PmTeCl [P4/nmm, no. 129] / PBEsol, harmonic / PBEsol vibrational entropy S$_{vib}$ at 298 K 117.3 J/(mol K) / lowest cell-doubling zone-boundary phonon frequency from PBEsol (imaginary frequencies given as negative) 41 cm⁻¹ / GGA-PBEsol frequency of the top Gamma-point phonon excluding the LO shift 257 cm⁻¹ / average phonon frequency (PBEsol) 132 cm⁻¹ / E$_{ZPE}$ from PBEsol phonons 24.5 meV atom⁻¹ / top-to-bottom frequency ratio of the lowest-lying gap in the PBEsol phonon spectrum (1 when there is no gap) 1
GdGeSbO$_6$ [P312, no. 149] / PBEsol, harmonic / PBEsol vibrational entropy S$_{vib}$ at 298 K 168.3 J/(mol K) / lowest cell-doubling zone-boundary phonon frequency from PBEsol (imaginary frequencies given as negative) 46 cm⁻¹ / GGA-PBEsol frequency of the top Gamma-point phonon excluding the LO shift 681 cm⁻¹ / average phonon frequency (PBEsol) 372 cm⁻¹ / E$_{ZPE}$ from PBEsol phonons 69.3 meV atom⁻¹ / top-to-bottom frequency ratio of the lowest-lying gap in the PBEsol phonon spectrum (1 when there is no gap) 1.03
cubic HgTe [F-43m, no. 216] / PBEsol, harmonic / PBEsol vibrational entropy S$_{vib}$ at 298 K 106.8 J/(mol K) / lowest cell-doubling zone-boundary phonon frequency from PBEsol (imaginary frequencies given as negative) 19 cm⁻¹ / GGA-PBEsol frequency of the top Gamma-point phonon excluding the LO shift 109 cm⁻¹ / average phonon frequency (PBEsol) 84 cm⁻¹ / E$_{ZPE}$ from PBEsol phonons 15.7 meV atom⁻¹ / top-to-bottom frequency ratio of the lowest-lying gap in the PBEsol phonon spectrum (1 when there is no gap) 1.21 [lab value: standard entropy 111.5 J/(mol K) (sphalerite, 298 K); HgTe (zinc blende, F-43m): highest zone-centre phonon 116 cm⁻¹ (film, 1.5 K, resonant Raman scattering)]
Pm$_2$AuZn [P4/mmm, no. 123] / PBEsol, harmonic / PBEsol vibrational entropy S$_{vib}$ at 298 K 197.2 J/(mol K) / lowest cell-doubling zone-boundary phonon frequency from PBEsol (imaginary frequencies given as negative) 19 cm⁻¹ / GGA-PBEsol frequency of the top Gamma-point phonon excluding the LO shift 124 cm⁻¹ / average phonon frequency (PBEsol) 86 cm⁻¹ / E$_{ZPE}$ from PBEsol phonons 16.1 meV atom⁻¹ / top-to-bottom frequency ratio of the lowest-lying gap in the PBEsol phonon spectrum (1 when there is no gap) 1
CoGeF$_6$ [R-3, no. 148] / PBEsol, harmonic / PBEsol vibrational entropy S$_{vib}$ at 298 K 179.2 J/(mol K) / lowest cell-doubling zone-boundary phonon frequency from PBEsol (imaginary frequencies given as negative) 69 cm⁻¹ / GGA-PBEsol frequency of the top Gamma-point phonon excluding the LO shift 604 cm⁻¹ / average phonon frequency (PBEsol) 301 cm⁻¹ / E$_{ZPE}$ from PBEsol phonons 56.0 meV atom⁻¹ / top-to-bottom frequency ratio of the lowest-lying gap in the PBEsol phonon spectrum (1 when there is no gap) 1.08
Sm$_2$Au$_2$Cd [P4/mbm, no. 127] / PBEsol, harmonic / PBEsol vibrational entropy S$_{vib}$ at 298 K 246.5 J/(mol K) / lowest cell-doubling zone-boundary phonon frequency from PBEsol (imaginary frequencies given as negative) 25 cm⁻¹ / GGA-PBEsol frequency of the top Gamma-point phonon excluding the LO shift 142 cm⁻¹ / average phonon frequency (PBEsol) 85 cm⁻¹ / E$_{ZPE}$ from PBEsol phonons 15.8 meV atom⁻¹ / top-to-bottom frequency ratio of the lowest-lying gap in the PBEsol phonon spectrum (1 when there is no gap) 1
CsNaPdSb$_2$ [Cmcm, no. 63] / harmonic phonons (PBEsol, with r2SCAN's Born charges) / PBEsol vibrational entropy S$_{vib}$ at 298 K 237.5 J/(mol K) / lowest cell-doubling zone-boundary phonon frequency from PBEsol (imaginary frequencies given as negative) 24 cm⁻¹ / GGA-PBEsol frequency of the top Gamma-point phonon excluding the LO shift 234 cm⁻¹ / average phonon frequency (PBEsol) 99 cm⁻¹ / E$_{ZPE}$ from PBEsol phonons 18.5 meV atom⁻¹ / top-to-bottom frequency ratio of the lowest-lying gap in the PBEsol phonon spectrum (1 when there is no gap) 1
DyPdSn [Pnma, no. 62] / PBEsol, harmonic / PBEsol vibrational entropy S$_{vib}$ at 298 K 128.1 J/(mol K) / lowest cell-doubling zone-boundary phonon frequency from PBEsol (imaginary frequencies given as negative) 39 cm⁻¹ / GGA-PBEsol frequency of the top Gamma-point phonon excluding the LO shift 202 cm⁻¹ / average phonon frequency (PBEsol) 113 cm⁻¹ / E$_{ZPE}$ from PBEsol phonons 21.1 meV atom⁻¹ / top-to-bottom frequency ratio of the lowest-lying gap in the PBEsol phonon spectrum (1 when there is no gap) 1.15
TmAgSn [P-62m, no. 189] / PBEsol, harmonic / PBEsol vibrational entropy S$_{vib}$ at 298 K 130.8 J/(mol K) / lowest cell-doubling zone-boundary phonon frequency from PBEsol (imaginary frequencies given as negative) 25 cm⁻¹ / GGA-PBEsol frequency of the top Gamma-point phonon excluding the LO shift 171 cm⁻¹ / average phonon frequency (PBEsol) 108 cm⁻¹ / E$_{ZPE}$ from PBEsol phonons 20.2 meV atom⁻¹ / top-to-bottom frequency ratio of the lowest-lying gap in the PBEsol phonon spectrum (1 when there is no gap) 1
UScB$_4$ [P6/mmm, no. 191] / PBEsol, harmonic / PBEsol vibrational entropy S$_{vib}$ at 298 K 84.6 J/(mol K) / lowest cell-doubling zone-boundary phonon frequency from PBEsol (imaginary frequencies given as negative) 81 cm⁻¹ / GGA-PBEsol frequency of the top Gamma-point phonon excluding the LO shift 845 cm⁻¹ / average phonon frequency (PBEsol) 476 cm⁻¹ / E$_{ZPE}$ from PBEsol phonons 88.4 meV atom⁻¹ / top-to-bottom frequency ratio of the lowest-lying gap in the PBEsol phonon spectrum (1 when there is no gap) 1.17
TbB$_2$ [P6/mmm, no. 191] / PBEsol, harmonic / PBEsol vibrational entropy S$_{vib}$ at 298 K 54.0 J/(mol K) / lowest cell-doubling zone-boundary phonon frequency from PBEsol (imaginary frequencies given as negative) 109 cm⁻¹ / GGA-PBEsol frequency of the top Gamma-point phonon excluding the LO shift 597 cm⁻¹ / average phonon frequency (PBEsol) 384 cm⁻¹ / E$_{ZPE}$ from PBEsol phonons 71.4 meV atom⁻¹ / top-to-bottom frequency ratio of the lowest-lying gap in the PBEsol phonon spectrum (1 when there is no gap) 1.85
Gd$_2$NpO$_6$ [Immm, no. 71] / PBEsol, harmonic / PBEsol vibrational entropy S$_{vib}$ at 298 K 197.1 J/(mol K) / lowest cell-doubling zone-boundary phonon frequency from PBEsol (imaginary frequencies given as negative) 67 cm⁻¹ / GGA-PBEsol frequency of the top Gamma-point phonon excluding the LO shift 618 cm⁻¹ / average phonon frequency (PBEsol) 307 cm⁻¹ / E$_{ZPE}$ from PBEsol phonons 57.2 meV atom⁻¹ / top-to-bottom frequency ratio of the lowest-lying gap in the PBEsol phonon spectrum (1 when there is no gap) 1